{"formula": "Mg₂Hg₂ZnTe₅", "sg": "R3m", "xc": "r2SCAN", "volume [Å3/atom]": 26.8}
{"formula": "ordered MoS₀.₅Se₁.₅", "sg": "P3m1", "xc": "r2SCAN+D3(BJ)", "volume [Å3/atom]": 19.8}
{"formula": "gallium orthotantalate", "sg": "Cmmm", "xc": "PBEsol", "volume [Å3/atom]": 10.9}
{"formula": "NaFeP₂O₆F₂", "sg": "P2₁/c", "xc": "r2SCAN+U", "volume [Å3/atom]": 12.4}
{"formula": "Y₂MgPtO₆", "sg": "P2₁/c", "xc": "r2SCAN", "volume [Å3/atom]": 11.5}
{"formula": "Mg₂Cd₃SSe₄", "sg": "Imm2", "xc": "PBEsol", "volume [Å3/atom]": 26.7}
{"formula": "In₂B₃N₅", "sg": "I-4m2", "case": "2 GPa", "xc": "HSE06", "volume [Å3/atom]": 8.9}
{"formula": "Eu₃UO₇", "sg": "P-1", "xc": "r2SCAN", "volume [Å3/atom]": 15.1}
{"formula": "TlPuO₄", "sg": "P2₁/c", "xc": "r2SCAN+U", "volume [Å3/atom]": 16.8}
{"formula": "OsIr₃", "sg": "Cmmm", "xc": "HSEsol+SOC", "volume [Å3/atom]": 13.7}
{"formula": "RbCaAs", "sg": "P4/nmm", "xc": "r2SCAN+rVV10", "volume [Å3/atom]": 34.4}
{"formula": "Sr₂NiSi", "sg": "R3m", "xc": "PBEsol", "volume [Å3/atom]": 29.4}
{"formula": "BaLu₂O₄", "sg": "Fd-3m", "xc": "PET-OMat-S (machine-learned potential)", "volume [Å3/atom]": 16.9}
{"formula": "In₂Al₂NP₃", "sg": "Amm2", "case": "-3% equibiaxial strain in (001)", "xc": "HSE06", "volume [Å3/atom]": 19.4}
{"formula": "LaRhAg", "sg": "Cmcm", "xc": "r2SCAN", "volume [Å3/atom]": 22.3}
{"formula": "ZrTi2Pt", "sg": "Ama2", "xc": "MACE-MPA-0 (machine-learned potential)", "volume [Å3/atom]": 17.5}
{"formula": "CaAgBi", "sg": "P6₃mc", "case": "2 GPa", "xc": "r2SCAN", "volume [Å3/atom]": 25.6}
{"formula": "Rb₃UCl₆", "sg": "P2₁/c", "xc": "r2SCAN+U", "volume [Å3/atom]": 35.9}
{"formula": "ordered GaAs₀.₅Sb₀.₅", "sg": "R3m", "xc": "r2SCAN", "volume [Å3/atom]": 25.8}
{"formula": "NbCo₃Al₂", "sg": "P4/mmm", "case": "10 GPa", "xc": "HSE06", "volume [Å3/atom]": 11.5}
{"formula": "Hg₃Zn₄Se₇", "sg": "R3", "xc": "Stillinger-Weber (force field)", "volume [Å3/atom]": 24.9}
{"formula": "ZrS3", "sg": "P21/m", "xc": "GFN1-xTB (tight binding)", "remark": "doubtful: it relaxed to a cell whose proportions differ from the given one's by over 8%", "volume [Å3/atom]": 18.9}
{"formula": "cubic Laves phase ZrMo₂", "xc": "PBEsol", "volume [Å3/atom]": 17.8, "expt.": "volume = 18.36 Å³/atom (diffraction)"}
{"formula": "C₆H₁₃NO₃", "sg": "P-1", "xc": "r2SCAN+rVV10", "volume [Å3/atom]": 7.9, "expt.": "volume = 8.51 Å³/atom (173 K, diffraction)"}